{"compound": "Ga4PtIr3Sr2", "space_group": "No. 115", "system": "point defect Li_Ga (site 1 of 3), 1 out of 16", "method": "r²SCAN", "ΔE_sub [eV]": 1.07}
{"compound": "clinopyroxene ZnSiO3", "space_group": "C2/c", "method": "r²SCAN", "E_above_hull [meV/atom]": 28, "E_coh [eV atom⁻¹]": 5.40, "crystallographic density Dx [g/cm3]": 4.24, "measured": "ZnSiO3 (ilmenite, R-3): density = 5.253 g/cm³ (X-ray density, powder X-ray diffraction)"}
{"compound": "Au2O7Se2", "space_group": "No. 32", "system": "n-type conduction", "method": "r2SCAN+SOC", "Seebeck coefficient S at T = 600 K and doping concentration 1e+18 cm⁻³ [uV/K]": -614, "Seebeck coefficient S at T = 600 K and doping concentration 1e+19 cm⁻³ [uV/K]": -417, "Seebeck coefficient S at T = 600 K and doping concentration 1e+20 cm⁻³ [uV/K]": -228, "Seebeck coefficient S at T = 600 K and doping concentration 1e+21 cm⁻³ [uV/K]": -86}
{"compound": "ferroelectric orthorhombic hafnia", "system": "(Y_Hf + La_Hf) complex", "method": "HSE", "Eb (La_Hf[0] + Y_Hf[0] → (La_Hf-Y_Hf)[0], positive if bound) [eV]": 0.74, "Eb (La_Hf[−1] + Y_Hf[−1] → (La_Hf-Y_Hf)[−2], positive if bound) [eV]": -0.12}
{"compound": "Zr6CO", "space_group": "P-31c", "method": "r²SCAN", "ρλ product along the least favorable axis [×10⁻¹⁶ Ω m²]": 33.2}
{"compound": "InClF2", "space_group": "No. 136", "method": "r²SCAN", "fluorine 2p occupation number per atom": 5.6, "F 2p-band center vs. VBM (occupied states) [eV]": -2.86}
{"compound": "C22H30N4O6", "space_group": "P-1", "method": "r2SCAN+rVV10", "second-order elastic constant C24 [GPa]": 2.9, "second-order elastic constant C25 [GPa]": -6.1, "second-order elastic constant C26 [GPa]": -1.6, "second-order elastic constant C34 [GPa]": 0.8, "second-order elastic constant C35 [GPa]": -1.1, "second-order elastic constant C36 [GPa]": -0.8}
{"compound": "silver(I) nitrate (AgNO3)", "space_group": "No. 167", "method": "r2SCAN shifted to the HSE06 gap", "index of refraction at 589 nm for light polarized perpendicular to the c-axis": 2.06, "refractive index for 589 nm light polarised parallel to the c-axis": 1.62, "measured": "AgNO3 (Pbca): refractive index = 1.744 (293 K)"}
{"compound": "AgPd6Fe", "space_group": "No. 123", "method": "r²SCAN", "ħω_p [eV]": 5.77, "root-mean-square Fermi velocity [×10⁵ m/s]": 4.86, "electrical resistivity times electron MFP [×10⁻¹⁶ Ω m²]": 9.36, "minimum plasma frequency [eV]": 5.54, "largest principal plasma frequency [eV]": 5.88, "ρ0λ along the best axis [×10⁻¹⁶ Ω m²]": 8.89}
{"compound": "Al5NbTa2", "space_group": "No. 139", "method": "TM", "average volume per atom [Å^3/atom]": 16.0}
{"compound": "AgNiTi2", "space_group": "No. 123", "system": "in the Sc2NiAg lattice", "method": "PBEsol+SOC", "density of electronic states g(E) within roughly 0.2 eV on either side of the Fermi level [states/eV per atom]": 1.633, "largest atomic spin magnetic moment [μB]": 0.545, "maximum absolute local orbital moment [μB]": 0.007}
{"compound": "AmZnFrSe3", "space_group": "No. 63", "method": "r2SCAN+rVV10", "N(EF) with SOC [per eV per atom]": 0.47}
{"compound": "Nb5Ta11", "space_group": "No. 6", "method": "r²SCAN", "second-order elastic constant C11 [GPa]": 269, "second-order elastic constant C12 [GPa]": 156, "second-order elastic constant C13 [GPa]": 157, "second-order elastic constant C22 [GPa]": 272, "second-order elastic constant C23 [GPa]": 158, "second-order elastic constant C33 [GPa]": 269}
{"compound": "Al2CuFe", "space_group": "No. 225", "method": "r²SCAN", "remark": "metallic, and in good metals electrons carry most of the heat", "ratio of bulk to shear moduli (K/G)": 1.65, "longitudinal sound velocity [km/s]": 6.60, "vt [km/s]": 3.82, "average sound velocity [km/s]": 4.24, "θD [K]": 543, "minimum phonon thermal conductivity [W/m-K]": 1.5}
{"compound": "Zr5Ge3O", "space_group": "No. 193", "system": "point defect V_O[0], supercell size: 36 atoms", "method": "HSE", "density of electronic states g(E) within roughly 0.4 eV on either side of the Fermi level [states/eV per atom]": 0.355}
{"compound": "ReCa2LiO6", "space_group": "No. 12", "system": "point defect V_O[0] (2-fold site), supercell size: 40 atoms", "method": "LDA", "remark": "doubtful: the moment doesn't fit the electron count, so bands are partly filled on this k-mesh", "calculated maximum bandgap in the neighbourhood of the Fermi energy [eV]": 1.927, "calculated energy gap between occupied and unoccupied states [eV]": 0.000}
{"compound": "IrY6Se3S2", "space_group": "No. 12", "method": "r²SCAN", "unscreened free-carrier plasma energy ħω_p [eV]": 2.81, "lowest principal unscreened plasma frequency [eV]": 2.20, "lowest plasmon energy [eV]": 16.60, "negative of the ratio of the real to the imaginary part of the permittivity at 633 nm": 0.05, "solar-weighted absorptance of an optically thick sample [%]": 53, "visible light transmittance of a 10 nm film [%]": 61}
{"compound": "Rh12V3Zr", "space_group": "No. 229", "method": "GGA-PBEsol", "average volume per atom [Å^3/atom]": 13.8}
{"compound": "SrNaP", "space_group": "No. 129", "method": "r²SCAN", "crystallographic density Dx [g/cm3]": 3.06, "E_hull (compound itself excluded from the hull) [meV/atom]": 26, "E_coh [eV atom⁻¹]": 3.05}
{"compound": "Ga3Pd12Mo", "space_group": "No. 123", "method": "r²SCAN", "gallium 4p occupation number per atom": 1.9, "centroid of the occupied Ga 4p PDOS (EF = 0) [eV]": -3.81}
{"compound": "Ca3AsN", "space_group": "No. 62", "system": "(100) face, Ca termination above CaAsN, from the bulk band edges", "method": "HSE", "surface electron affinity χ [eV]": 0.40}
{"compound": "SnZrSe2Te2", "space_group": "No. 12", "method": "MS0", "formation enthalpy [eV atom⁻¹]": -0.68}
{"compound": "ZnSc6As2", "space_group": "No. 189", "method": "r²SCAN", "density of states at the Fermi level [per eV per atom]": 0.44}
{"compound": "Zn2HgTe3", "space_group": "No. 8", "system": "Cm ordering", "method": "HSE", "formation enthalpy [eV atom⁻¹]": -0.49}
{"compound": "Nb3SeBr3Cl4", "space_group": "P3m1", "method": "r2SCAN+rVV10", "effective mass of electrons in the (001) plane [m0]": 5.9, "electron effective mass along the c axis [m0]": 1.7}
{"compound": "Zn3Rh4Ge", "space_group": "No. 123", "method": "r²SCAN", "remark": "metallic, and in good metals electrons carry most of the heat", "ratio of bulk to shear moduli (K/G)": 2.26, "longitudinal sound velocity [km/s]": 5.55, "vt [km/s]": 2.92, "average sound velocity [km/s]": 3.27, "θD [K]": 411, "minimum phonon thermal conductivity [W/m-K]": 1.1}
{"compound": "Cd3Mg2Se4Te", "space_group": "No. 44", "method": "GGA-PBEsol", "average volume per atom [Å^3/atom]": 28.6}
{"compound": "NaAlVCl6", "space_group": "P-31c", "method": "r2SCAN+U", "magnitude of CQ(Al) [MHz]": 0.161, "max. NQR freq. (Al) [MHz]": 0.048, "vanadium electric field gradient (Vzz) [×10²¹ V/m²]": 0.45, "electric field gradient asymmetry η at the vanadium nucleus": 0.01, "magnitude of CQ(V) [MHz]": 0.566, "max. NQR freq. (V) [MHz]": 0.121}
{"compound": "Pd14NbZr", "space_group": "No. 123", "method": "r²SCAN", "magnitude of CQ(Nb) [MHz]": 20.2, "max. NQR freq. (Nb) [MHz]": 3.37}
{"compound": "KAg3VSe4", "space_group": "P-43m", "method": "r2SCAN+rVV10", "selenium 4p occupation number per atom": 4.8, "centroid of the occupied Se 4p PDOS (EF = 0) [eV]": -3.43}
{"compound": "Mn8NbHf3", "space_group": "No. 156", "method": "r²SCAN", "density of states at the Fermi level [per eV per atom]": 0.52}
{"compound": "AgInTe2", "space_group": "Pna21", "method": "r2SCAN+rVV10", "remark": "without LO-TO splitting", "highest phonon wavenumber at q = 0 (without LO–TO splitting) [1/cm]": 173, "measured": "AgInTe2 (I-42d): highest zone-centre phonon = 168 cm⁻¹ (far-infrared reflectivity)"}